Simulation summary

Bi₃Ca₂Sr₃ (P6₃/mcm)
functional: r²SCAN+rVV10
remark: metallic, and in good metals electrons carry most of the heat
ratio of bulk to shear moduli (K/G): 1.41
vl: 3.38 km/s
shear-wave speed cs: 2.04 km/s
average speed of sound: 2.26 km/s
ΘD: 205 K
minimum lattice thermal conductivity: 0.39 W m-1 K-1

Pt₃SbSn₂ (Cmcm)
functional: r²SCAN
remark: metallic, and in good metals electrons carry most of the heat
ratio of bulk to shear moduli (K/G): 3.16
vl: 3.99 km/s
shear-wave speed cs: 1.88 km/s
average speed of sound: 2.12 km/s
ΘD: 231 K
minimum lattice thermal conductivity: 0.58 W m-1 K-1

SrRh2Al5 (Immm)
functional: r²SCAN
remark: metallic, and in good metals electrons carry most of the heat
ratio of bulk to shear moduli (K/G): 1.89
vl: 5.20 km/s
shear-wave speed cs: 2.90 km/s
average speed of sound: 3.23 km/s
ΘD: 363 K
minimum lattice thermal conductivity: 0.87 W m-1 K-1

Ge₆Rh₇Y₄ (Im-3m)
functional: r²SCAN
remark: metallic, and in good metals electrons carry most of the heat
ratio of bulk to shear moduli (K/G): 1.72
vl: 5.45 km/s
shear-wave speed cs: 3.12 km/s
average speed of sound: 3.46 km/s
ΘD: 400 K
minimum lattice thermal conductivity: 0.98 W m-1 K-1

CrSe₄Zr (P2/m)
functional: r²SCAN+rVV10
remark: metallic, and in good metals electrons carry most of the heat
ratio of bulk to shear moduli (K/G): 2.03
vl: 3.47 km/s
shear-wave speed cs: 1.89 km/s
average speed of sound: 2.11 km/s
ΘD: 221 K
minimum lattice thermal conductivity: 0.50 W m-1 K-1

C₁₅H₁₃Br₂MnN₃ (P-1)
functional: r²SCAN+rVV10
ratio of bulk to shear moduli (K/G): 2.65
vl: 3.19 km/s
shear-wave speed cs: 1.60 km/s
average speed of sound: 1.79 km/s
ΘD: 240 K
minimum lattice thermal conductivity: 0.72 W m-1 K-1

La₄Y₅ (I4/mmm)
functional: r²SCAN
remark: metallic, and in good metals electrons carry most of the heat
ratio of bulk to shear moduli (K/G): 1.42
vl: 3.39 km/s
shear-wave speed cs: 2.04 km/s
average speed of sound: 2.26 km/s
ΘD: 204 K
minimum lattice thermal conductivity: 0.38 W m-1 K-1

CrFeZr (Amm2)
functional: r²SCAN
remark: metallic, and in good metals electrons carry most of the heat
ratio of bulk to shear moduli (K/G): 1.76
vl: 5.09 km/s
shear-wave speed cs: 2.90 km/s
average speed of sound: 3.22 km/s
ΘD: 383 K
minimum lattice thermal conductivity: 0.97 W m-1 K-1

AlBi₂Y₆ (P-62m)
functional: r²SCAN+rVV10
remark: metallic, and in good metals electrons carry most of the heat
ratio of bulk to shear moduli (K/G): 1.77
vl: 4.11 km/s
shear-wave speed cs: 2.34 km/s
average speed of sound: 2.60 km/s
ΘD: 251 K
minimum lattice thermal conductivity: 0.52 W m-1 K-1

Br₅CsHg₂ (P2₁/m)
functional: r²SCAN+rVV10
ratio of bulk to shear moduli (K/G): 2.59
vl: 2.06 km/s
shear-wave speed cs: 1.04 km/s
average speed of sound: 1.17 km/s
ΘD: 108 K
minimum lattice thermal conductivity: 0.22 W m-1 K-1

F₁₀SbTa (P-1)
functional: r²SCAN+rVV10
ratio of bulk to shear moduli (K/G): 1.36
vl: 2.64 km/s
shear-wave speed cs: 1.61 km/s
average speed of sound: 1.78 km/s
ΘD: 218 K
minimum lattice thermal conductivity: 0.55 W m-1 K-1

Pd₅SnTe₂ (I4/mmm)
functional: r²SCAN+rVV10
remark: metallic, and in good metals electrons carry most of the heat
ratio of bulk to shear moduli (K/G): 1.47
vl: 3.28 km/s
shear-wave speed cs: 1.96 km/s
average speed of sound: 2.17 km/s
ΘD: 239 K
minimum lattice thermal conductivity: 0.55 W m-1 K-1

F₄MnSn (C2/c)
functional: r²SCAN+U
ratio of bulk to shear moduli (K/G): 2.74
vl: 4.58 km/s
shear-wave speed cs: 2.27 km/s
average speed of sound: 2.55 km/s
ΘD: 309 K
minimum lattice thermal conductivity: 0.85 W m-1 K-1

ordered Hf₂CSe₀.₅S₀.₅ (P-6m2)
functional: r²SCAN
remark: metallic, and in good metals electrons carry most of the heat
ratio of bulk to shear moduli (K/G): 1.40
vl: 5.46 km/s
shear-wave speed cs: 3.30 km/s
average speed of sound: 3.65 km/s
ΘD: 437 K
minimum lattice thermal conductivity: 1.1 W m-1 K-1

Ba₄Br₃Ge (P2/c)
functional: r²SCAN+rVV10
remark: metallic, and in good metals electrons carry most of the heat
ratio of bulk to shear moduli (K/G): 1.95
vl: 3.05 km/s
shear-wave speed cs: 1.68 km/s
average speed of sound: 1.88 km/s
ΘD: 167 K
minimum lattice thermal conductivity: 0.32 W m-1 K-1

Au₄GaLa₅ (P4/mmm)
functional: r²SCAN
remark: metallic, and in good metals electrons carry most of the heat
ratio of bulk to shear moduli (K/G): 3.26
vl: 3.16 km/s
shear-wave speed cs: 1.47 km/s
average speed of sound: 1.66 km/s
ΘD: 165 K
minimum lattice thermal conductivity: 0.38 W m-1 K-1

F₅Fe₃O (Cmmm)
functional: r²SCAN+U
ratio of bulk to shear moduli (K/G): 3.17
vl: 6.32 km/s
shear-wave speed cs: 2.98 km/s
average speed of sound: 3.36 km/s
ΘD: 439 K
minimum lattice thermal conductivity: 1.3 W m-1 K-1

C7H4Ag2O6S (P-1)
functional: r²SCAN+rVV10
ratio of bulk to shear moduli (K/G): 3.69
vl: 3.86 km/s
shear-wave speed cs: 1.72 km/s
average speed of sound: 1.95 km/s
ΘD: 261 K
minimum lattice thermal conductivity: 0.83 W m-1 K-1

Al₂MoV₅ (P-4m2)
functional: r²SCAN
remark: metallic, and in good metals electrons carry most of the heat
ratio of bulk to shear moduli (K/G): 2.92
vl: 6.57 km/s
shear-wave speed cs: 3.19 km/s
average speed of sound: 3.58 km/s
ΘD: 443 K
minimum lattice thermal conductivity: 1.2 W m-1 K-1

AgSr (Cmcm)
functional: r²SCAN
remark: metallic, and in good metals electrons carry most of the heat
ratio of bulk to shear moduli (K/G): 2.07
vl: 3.11 km/s
shear-wave speed cs: 1.69 km/s
average speed of sound: 1.88 km/s
ΘD: 177 K
minimum lattice thermal conductivity: 0.36 W m-1 K-1

GaLa₅ (C2/m)
functional: r²SCAN
remark: metallic, and in good metals electrons carry most of the heat
ratio of bulk to shear moduli (K/G): 1.89
vl: 2.78 km/s
shear-wave speed cs: 1.55 km/s
average speed of sound: 1.73 km/s
ΘD: 158 K
minimum lattice thermal conductivity: 0.31 W m-1 K-1

Hg2ZnSe3 (Cc)
functional: r²SCAN+rVV10
ratio of bulk to shear moduli (K/G): 3.37
vl: 3.31 km/s
shear-wave speed cs: 1.53 km/s
average speed of sound: 1.72 km/s
ΘD: 172 K
minimum lattice thermal conductivity: 0.40 W m-1 K-1

ordered Cu₂Hg₀.₆Zn₀.₄SnS₄ (C2)
functional: r²SCAN
ratio of bulk to shear moduli (K/G): 2.70
vl: 4.59 km/s
shear-wave speed cs: 2.28 km/s
average speed of sound: 2.56 km/s
ΘD: 278 K
minimum lattice thermal conductivity: 0.68 W m-1 K-1

Ba₅Zn₃ (P4/mmm)
functional: r²SCAN+rVV10
remark: metallic, and in good metals electrons carry most of the heat
ratio of bulk to shear moduli (K/G): 1.55
vl: 2.57 km/s
shear-wave speed cs: 1.51 km/s
average speed of sound: 1.68 km/s
ΘD: 146 K
minimum lattice thermal conductivity: 0.27 W m-1 K-1

RhSTe (P2₁3)
functional: r²SCAN
remark: metallic, and in good metals electrons carry most of the heat
ratio of bulk to shear moduli (K/G): 2.07
vl: 4.91 km/s
shear-wave speed cs: 2.66 km/s
average speed of sound: 2.97 km/s
ΘD: 330 K
minimum lattice thermal conductivity: 0.79 W m-1 K-1

Fe₂Mn₇Zr₃ (R-3m)
functional: r²SCAN
remark: metallic, and in good metals electrons carry most of the heat
ratio of bulk to shear moduli (K/G): 1.27
vl: 5.13 km/s
shear-wave speed cs: 3.18 km/s
average speed of sound: 3.51 km/s
ΘD: 420 K
minimum lattice thermal conductivity: 1.0 W m-1 K-1

1T-Se₂Ta
functional: r²SCAN+rVV10
remark: metallic, and in good metals electrons carry most of the heat
ratio of bulk to shear moduli (K/G): 1.43
vl: 3.16 km/s
shear-wave speed cs: 1.90 km/s
average speed of sound: 2.10 km/s
ΘD: 223 K
minimum lattice thermal conductivity: 0.49 W m-1 K-1
measured: Debye temperature = 206 K (calorimetric, PPMS specific heat)

NbSi₁₀W₄ (I4/mmm)
functional: r²SCAN
remark: metallic, and in good metals electrons carry most of the heat
ratio of bulk to shear moduli (K/G): 1.17
vl: 7.28 km/s
shear-wave speed cs: 4.60 km/s
average speed of sound: 5.06 km/s
ΘD: 631 K
minimum lattice thermal conductivity: 1.6 W m-1 K-1

Co4PdPt5 (P4/mmm)
functional: r²SCAN
remark: metallic, and in good metals electrons carry most of the heat
ratio of bulk to shear moduli (K/G): 2.49
vl: 4.70 km/s
shear-wave speed cs: 2.41 km/s
average speed of sound: 2.69 km/s
ΘD: 335 K
minimum lattice thermal conductivity: 0.92 W m-1 K-1

BaBi₂Mo₄O₁₆ (C2/c)
functional: r²SCAN
ratio of bulk to shear moduli (K/G): 1.69
vl: 3.68 km/s
shear-wave speed cs: 2.12 km/s
average speed of sound: 2.35 km/s
ΘD: 287 K
minimum lattice thermal conductivity: 0.74 W m-1 K-1

BeSe₂Zn (Pmc2₁)
functional: r²SCAN
ratio of bulk to shear moduli (K/G): 1.79
vl: 5.07 km/s
shear-wave speed cs: 2.87 km/s
average speed of sound: 3.19 km/s
ΘD: 351 K
minimum lattice thermal conductivity: 0.82 W m-1 K-1

Ba₂S₄Ti (P2₁/m)
functional: r²SCAN+rVV10
ratio of bulk to shear moduli (K/G): 2.09
vl: 3.79 km/s
shear-wave speed cs: 2.05 km/s
average speed of sound: 2.28 km/s
ΘD: 224 K
minimum lattice thermal conductivity: 0.48 W m-1 K-1